r2SCAN predicts that olivine iron germanium sulfide (temp. 600 K) has a lattice thermal conductivity of 1.3 W/(m·K), a lattice thermal conductivity κ_pure of isotopically pure material of 1.3 W/(m·K), a κ_ph with boundary scattering for 100 nm grains of 1.1 W/(m·K), a phonon thermal diffusivity of 0.59 mm²/s, an isochoric volumetric heat capacity of 2.16 MJ/(m³ K) and a specific-heat-weighted anharmonic phonon linewidth in percent of frequency of 6.3. r2SCAN+rVV10 predicts that trigonal Sr3TeS2 (P-3m1, trigonal) (temp. 600 K) has a lattice thermal conductivity of 2.2 W/(m·K), a lattice thermal conductivity κ_pure of isotopically pure material of 2.2 W/(m·K), a κ_ph with boundary scattering for 100 nm grains of 1.7 W/(m·K), a phonon thermal diffusivity of 1.6 mm²/s, an isochoric volumetric heat capacity of 1.36 MJ/(m³ K) and a specific-heat-weighted anharmonic phonon linewidth in percent of frequency of 3.1. r2SCAN predicts that hexagonal Bi4CaSi3O13 (P63, hexagonal) (temp. 300 K) has a lattice thermal conductivity of 1.0 W/(m·K), a lattice thermal conductivity κ_pure of isotopically pure material of 1.0 W/(m·K), a κ_ph with boundary scattering for 100 nm grains of 0.97 W/(m·K), a phonon thermal diffusivity of 0.44 mm²/s, an isochoric volumetric heat capacity of 2.27 MJ/(m³ K) and a specific-heat-weighted anharmonic phonon linewidth in percent of frequency of 6.8. r2SCAN+U gives tetragonal iron oxyfluoride (FeOF) (P42/m, tetragonal) (temp. 600 K) a lattice thermal conductivity of 4.0 W/(m·K), a lattice thermal conductivity κ_pure of isotopically pure material of 4.0 W/(m·K), a κ_ph with boundary scattering for 100 nm grains of 3.5 W/(m·K), a phonon thermal diffusivity of 1.1 mm²/s, an isochoric volumetric heat capacity of 3.56 MJ/(m³ K) and a specific-heat-weighted anharmonic phonon linewidth in percent of frequency of 4.8. r2SCAN gives SrMg2Al2N4 (Cm) (at 300 K) a κ_lat (a axis) of 11 W/(m·K), a phonon thermal conductivity along b of 18 W/(m·K) and a c-axis lattice thermal conductivity of 11 W/(m·K). r2SCAN predicts that MgZnPdO4 (Imma) (at 300 K) has a κ_lat (a axis) of 22 W/(m·K), a phonon thermal conductivity along b of 32 W/(m·K) and a c-axis lattice thermal conductivity of 25 W/(m·K). r2SCAN gives tetragonal MnMg2CaS4 (I4/mmm, tetragonal) (temp. 300 K) a κ_lat (a axis) of 3.4 W/(m·K), a phonon thermal conductivity along b of 3.4 W/(m·K) and a c-axis lattice thermal conductivity of 2.8 W/(m·K). r2SCAN+U predicts that monoclinic ordered Mg0.75Zn0.25V2O4 (C2, monoclinic) (temp. 600 K) has a κ_lat (a axis) of 11 W/(m·K), a phonon thermal conductivity along b of 11 W/(m·K) and a c-axis lattice thermal conductivity of 11 W/(m·K). r2SCAN predicts that tetragonal pentaniobium trisilicide (Nb5Si3) (I4/mcm, tetragonal) (temp. 600 K) (remark: metallic, and in good metals electrons carry most of the heat; by r2SCAN, their part is 29 W/(m K) at 300 K; the lattice part leaves out scattering by electrons, so may be too high) has a lattice thermal conductivity of 13 W/(m·K), a lattice thermal conductivity κ_pure of isotopically pure material of 13 W/(m·K), a κ_ph with boundary scattering for 100 nm grains of 7.5 W/(m·K), a phonon thermal diffusivity of 5.4 mm²/s, an isochoric volumetric heat capacity of 2.48 MJ/(m³ K) and a specific-heat-weighted anharmonic phonon linewidth in percent of frequency of 0.91. r2SCAN predicts that monoclinic lithium triniobate (LiNb3O8) (C2/c, monoclinic) (temp. 300 K) has a κ_lat (a axis) of 2.5 W/(m·K), a phonon thermal conductivity along b of 2.1 W/(m·K) and a c-axis lattice thermal conductivity of 3.1 W/(m·K). r2SCAN gives α-lithium gallate (R-3m, rhombohedral) (temp. 300 K) a κ_lat (a axis) of 13 W/(m·K), a phonon thermal conductivity along b of 13 W/(m·K) and a c-axis lattice thermal conductivity of 6.2 W/(m·K). As measured, LiGaO2 (Pna21) has a thermal conductivity of 17 W/(m K) (single crystal, 295 K, 3-omega). r2SCAN gives monoclinic SbO5P (C2/c, monoclinic) (temp. 300 K) a κ_lat (a axis) of 6.1 W/(m·K), a phonon thermal conductivity along b of 5.2 W/(m·K) and a c-axis lattice thermal conductivity of 8.6 W/(m·K). r2SCAN+U+rVV10 predicts that monoclinic cobalt dioxide (CoO2) (C2/m, monoclinic) (temp. 600 K) has a κ_lat (a axis) of 97 W/(m·K), a phonon thermal conductivity along b of 82 W/(m·K) and a c-axis lattice thermal conductivity of 35 W/(m·K). r2SCAN predicts that tetragonal ordered Ge0.75Si0.25 (P-4m2, tetragonal) (temp. 300 K) has a κ_lat (a axis) of 58 W/(m·K), a phonon thermal conductivity along b of 58 W/(m·K) and a c-axis lattice thermal conductivity of 48 W/(m·K). r2SCAN predicts that BaPbGeO4 (P212121) (at 600 K) has a lattice thermal conductivity of 0.81 W/(m·K), a lattice thermal conductivity κ_pure of isotopically pure material of 0.81 W/(m·K), a κ_ph with boundary scattering for 100 nm grains of 0.73 W/(m·K), a phonon thermal diffusivity of 0.36 mm²/s, an isochoric volumetric heat capacity of 2.23 MJ/(m³ K) and a specific-heat-weighted anharmonic phonon linewidth in percent of frequency of 7.9. r2SCAN gives Sc2S3 (C2/c) (at 300 K) a lattice thermal conductivity of 5.3 W/(m·K), a lattice thermal conductivity κ_pure of isotopically pure material of 5.3 W/(m·K), a κ_ph with boundary scattering for 100 nm grains of 3.4 W/(m·K), a phonon thermal diffusivity of 3.0 mm²/s, an isochoric volumetric heat capacity of 1.75 MJ/(m³ K) and a specific-heat-weighted anharmonic phonon linewidth in percent of frequency of 1.6.